Experimentally, Cu3SbS4 (I-42m) has a volume of 19.55 Å³/atom (diffraction). famatinite Cu₃SbS₄ was studied in DFT-r2SCAN, where its atomic volume equals 19.4 Å3/atom.
intermetallic Mn₂Pd₃CuIn₂ (space group R3m) was studied in DFT-r2SCAN, where its atomic volume equals 15.9 Å3/atom.
Ag3HfH7 (space group Fmm2) was studied in DFT-PBEsol, where its atomic volume equals 8.7 Å3/atom.
Within DFT-r2SCAN, a random substitutional alloy of (AgₓCu₁₋ₓ)₂ZnSnS₄ (x = 0.7335) (space group I4̄2m) is found to have an atomic volume of 22.0 Å3/atom.
Sr6ZnIn5 (space group Cmmm) was studied in DFT-r2SCAN, where its atomic volume equals 32.8 Å3/atom.
NiMo₂O₆ (nickel molybdenum oxide) (space group P4₂/mnm) was studied in DFT-HSE06, where its atomic volume equals 10.6 Å3/atom.
Ti₃₂C₂₄N₈S (space group Cm) (NSP calculation) was studied in DFT-r2SCAN, where its atomic volume equals 10.1 Å3/atom.
intermetallic LaMg₈Al₄ (space group I4/mmm) was studied in DFT-r2SCAN, where its atomic volume equals 21.5 Å3/atom.
In₃Se (indium selenide) (space group R3̄m) was studied in r²SCAN+rVV10, where its atomic volume equals 26.1 Å3/atom.
Within DFT-r2SCAN, LiSb₃O₈ (space group P2₁/c) is found to have an atomic volume of 11.1 Å3/atom.
Cs₂AgPuI₆ (cesium silver plutonium iodide) (space group C2/m) was studied in r²SCAN+U, where its atomic volume equals 45.2 Å3/atom.
Within DFT-r2SCAN, Ba₄YNb₃O₁₂ (barium yttrium niobium oxide) (space group Im3̄m) is found to have an atomic volume of 14.5 Å3/atom.
Within DFT (LDA), intermetallic Mn₃Ga (space group P6₃/mmc) (remark: not the ground state) is found to have an atomic volume of 11.0 Å3/atom.
Within DFT-r2SCAN, MoC (molybdenum monocarbide) (space group F4̄3m) is found to have an atomic volume of 12.8 Å3/atom.
Within r²SCAN+rVV10, Y₄Se₂S (space group R3̄m) is found to have an atomic volume of 24.7 Å3/atom.
La2Pt2Zn (space group Immm) was studied in SevenNet-0 (machine-learned potential) (remark: doubtful: it relaxed to a cell whose proportions differ from the given one's by over 8%), where its atomic volume equals 23.3 Å3/atom.